V(CO3)2 (P21/c, No. 14) by r2SCAN+U -> isochoric heat capacity (50 K) 17.1 J/(mol K), isochoric heat capacity (100 K) 50.4 J/(mol K), isochoric heat capacity (200 K) 99.0 J/(mol K), isochoric heat capacity (298 K) 130.5 J/(mol K), isochoric heat capacity (600 K) 181.8 J/(mol K), isochoric heat capacity (1000 K) 205.2 J/(mol K)
Cs3AsO4 (Pnma) by r2SCAN meta-GGA -> vibrational entropy (50 K) 60.0 J/(mol K), vibrational entropy (100 K) 129.6 J/(mol K), vibrational entropy (200 K) 222.4 J/(mol K), vibrational entropy (298 K) 285.6 J/(mol K), vibrational entropy (600 K) 410.4 J/(mol K), vibrational entropy (1000 K) 508.8 J/(mol K) [measured: Cs3AsO4 (phase not stated): standard entropy = 283.59 J/(mol K) (298.15 K)]
amorphous Co72Ta11Fe10B7 by r2SCAN meta-GGA (remark: a learned potential made the glass) -> vibrational entropy at 300 K 3.55 k_B per atom, zero-point energy 39.0 meV/atom
Bi2O2Se (I4/mmm), at 10 GPa by PET-OMAD-S (machine-learned potential) -> entropy at 298.15 K 152.05 J/(mol K) [measured: Bi2O2Se (I4/mmm): standard entropy = 179.9 J/(mol K) (298 K, temperature dependence of measured decomposition pressure)]
RhPtNi2 intermetallic (P4mm, No. 99), (110) face, film thickness 7.5 Å by PBEsol+DMFT -> electronic heat capacity coefficient γ 39.760 mJ/(mol K²)
ZrTaV2Ge2 (P4mm) by r2SCAN meta-GGA -> energy above hull 23 meV/atom, cohesive energy 5.72 eV/atom, states at Fermi level 0.42 per eV per atom, unenhanced Sommerfeld coefficient 5.88 mJ/(mol K²), density 8.98 g/cm³, formation energy with spin-orbit coupling -0.592 eV/atom
bismuth telluride (Bi4Te3) (R-3m, No. 166) by r2SCAN+rVV10 -> cohesive energy 2.72 eV/atom, states at Fermi level 0.04 per eV per atom, unenhanced Sommerfeld coefficient 0.70 mJ/(mol K²), density 8.24 g/cm³, formation energy with spin-orbit coupling -0.144 eV/atom [measured: Bi4Te3 (pilsenite, R-3m): density = 8.45 g/cm³]
Ca2AgAu3Al4 intermetallic (P-4m2, No. 115) by r2SCAN meta-GGA -> energy above hull 16 meV/atom, cohesive energy 3.77 eV/atom, states at Fermi level 0.42 per eV per atom, unenhanced Sommerfeld coefficient 9.9 mJ/(mol K²), density 7.31 g/cm³, formation energy with spin-orbit coupling -0.627 eV/atom